Simulation summary

* FeLaN3 in P-1: hybrid DFT (HSE06) calculated smallest direct gap 0.83 eV
* ScCsP2Se3S4 in C2: r²SCAN+rVV10 calculated smallest direct gap 2.00 eV
* SnCsF5 in P4/mmm: hybrid DFT (HSE06) calculated smallest direct gap 7.08 eV, calculated Eg (with SOC) 7.08 eV, calculated smallest direct gap including spin–orbit coupling (SOC) 7.08 eV
* InYO3 in P6_3/mmc: hybrid DFT (HSE06) calculated smallest direct gap 3.96 eV, calculated Eg (with SOC) 3.58 eV; vs experimental value: InYO3 (P63cm): band gap 3.8 eV (powder, diffuse reflectance edge)